Computed values

Task: estimate the DFT (PBEsol) result for Sr₂PtAl [R3m] (under biaxial strain of +2.4% in the (0001) plane).
Answer: volume 33.5 Å³/atom

Task: estimate the PET-OMat-S (machine-learned potential) result for yttrium(III) selenide [C2/m].
Answer: volume 29.1 Å³/atom

Task: estimate the rSCAN result for rock-salt GaTe [Fm-3m] (+1.5% uniaxial strain along [001]).
Answer: volume 25.2 Å³/atom
As measured, unstrained GaTe (C2/m) has a volume of 29.94 Å³/atom (diffraction).

Q: What does PET-OMAD-S (machine-learned potential) give for herzenbergite (tin monosulfide) (at p = 3 GPa)?
A: The volume is 21.8 Å³/atom.
Experiment gives SnS (Pnma) at ambient pressure a volume of 24.54 Å³/atom (diffraction).

Task: estimate the DFT (PBEsol) result for Zr2BP [P63/mmc].
Answer: volume 16.3 Å³/atom

Task: estimate the r2SCAN meta-GGA result for SrRuF₆ [P1̄].
Answer: volume 12.8 Å³/atom

Task: estimate the PBEsol+D3(BJ) result for Cs₃RbAu₂Bi₂ [Pm] (remark: doubtful: it relaxed to a cell whose proportions differ from the given one's by over 8%).
Answer: volume 36.4 Å³/atom

Q: What does SevenNet-l3i5 (machine-learned potential) give for Ta₂GaC MAX phase (under biaxial strain of -1.2% in the (0001) plane)?
A: The volume is 14.3 Å³/atom.

Task: estimate the SCAN result for La₂ScAu [P4mm] (remark: doubtful: it relaxed to a cell whose proportions differ from the given one's by over 8%).
Answer: volume 28.5 Å³/atom

Task: estimate the r²SCAN+rVV10 result for RuWO5 [P21/c].
Answer: volume 10.9 Å³/atom

Q: What does r2SCAN meta-GGA give for CaEu4F10 [Immm]?
A: The volume is 15.7 Å³/atom.

Task: estimate the r2SCAN meta-GGA result for Zr₂ZnAl [Pmmm].
Answer: volume 18.8 Å³/atom

Q: What does r2SCAN meta-GGA give for Au₃GaSn [C2/m]?
A: The volume is 20.2 Å³/atom.

Q: What does r2SCAN meta-GGA give for LaPdP [P6̄m2]?
A: The volume is 21.2 Å³/atom.

Task: estimate the DFT (PBEsol) result for Sr₄TiSnO₈ [C2/m].
Answer: volume 14.0 Å³/atom

Task: estimate the r2SCAN meta-GGA result for Zr₃Co₈Au [P3m1].
Answer: volume 13.7 Å³/atom